Computed values

orthorhombic K2UO3S (Immm); HSE06; computed direct band gap 3.12 eV; computed band gap including spin-orbit coupling 2.69 eV; computed minimum direct band gap with spin-orbit coupling 2.80 eV
cubic La3YN4 (Pm-3m); r2SCAN; computed direct band gap 0.12 eV
trigonal barium tetrathiophosphate (P-3m1); HSE06; computed direct band gap 2.99 eV; computed band gap including spin-orbit coupling 2.99 eV
tetragonal AgMgPO4 (I-4); r2SCAN; computed direct band gap 3.27 eV
orthorhombic LiBaGaO3 (Cmcm); HSE06; computed direct band gap 4.89 eV; computed band gap including spin-orbit coupling 4.89 eV
rhombohedral SnP2S6 (R3), r2SCAN+rVV10 optimized structure; LC-ωPBE; computed direct band gap 7.24 eV
Sn3(PO4)F3 (R3); GW (G0W0@r²SCAN); computed direct band gap 6.27 eV; quasiparticle weight at the valence band maximum 0.80; Z(CBM) 0.83; computed band gap including spin-orbit coupling 6.16 eV; computed minimum direct band gap with spin-orbit coupling 6.21 eV; vs lab value: band gap 4.31 eV (powder, 295 K, diffuse reflectance)
triclinic C16H12N3O4Re (P-1); r²SCAN+rVV10; computed direct band gap 2.57 eV; computed band gap including spin-orbit coupling 2.50 eV
orthorhombic SrBiO2Cl (Cmcm); HSE06; computed direct band gap 4.65 eV; vs lab value: band gap 3.5 eV (powder)
monoclinic C15H11AsOS2 (Cc); HSE06; computed direct band gap 3.33 eV; computed band gap including spin-orbit coupling 3.28 eV
SrGa2Si2O8 feldspar; HSE06; computed direct band gap 5.90 eV; computed band gap including spin-orbit coupling 5.86 eV
ternary skutterudite Ge3Ir2Se3 (R-3); HSE06; computed direct band gap 1.40 eV
CsAuSe2S (C2/c); r²SCAN+rVV10; computed direct band gap 1.74 eV; computed band gap including spin-orbit coupling 1.50 eV
rhombohedral TlCeS2 (R-3m); r²SCAN+rVV10; computed direct band gap 0.82 eV; computed band gap including spin-orbit coupling 0.69 eV
monoclinic ZnNiTe3O8 (C2); HSE06; computed direct band gap 4.50 eV; computed band gap including spin-orbit coupling 4.47 eV
orthorhombic Ca2MnWN4 (Pmn2_1); r2SCAN; computed direct band gap 2.20 eV; computed band gap including spin-orbit coupling 2.09 eV
trigonal SrSnTeO6 (P-31c); HSE06; computed direct band gap 4.71 eV; computed band gap including spin-orbit coupling 4.62 eV; computed minimum direct band gap with spin-orbit coupling 4.71 eV
orthorhombic ordered Hg0.25Zn0.75Se (Pmn2_1); HSE06; computed direct band gap 1.70 eV
V3OI7 (P3m1); HSE06; computed direct band gap 1.26 eV
tetragonal strontium oxyorthosilicate (I4/mcm); HSE06; computed direct band gap 5.59 eV; computed band gap including spin-orbit coupling 5.56 eV
orthorhombic dithorium trisulfide (Pnma); r²SCAN0; computed direct band gap 0.65 eV
Rb2NbSCl5 (I4mm); HSE06; computed direct band gap 2.90 eV; computed band gap including spin-orbit coupling 2.87 eV
hexagonal LaHI2 (P6_3/mmc); HSE06+D3; computed direct band gap 3.93 eV; ρ 5.82 g/cm³; energy above the lowest-energy combination of other phases -68 meV per atom
CaMg4SnBi2 (P63/mmc); HSE06; computed direct band gap 0.65 eV; ρ 4.83 g/cm³; energy above the lowest-energy combination of other phases 34 meV per atom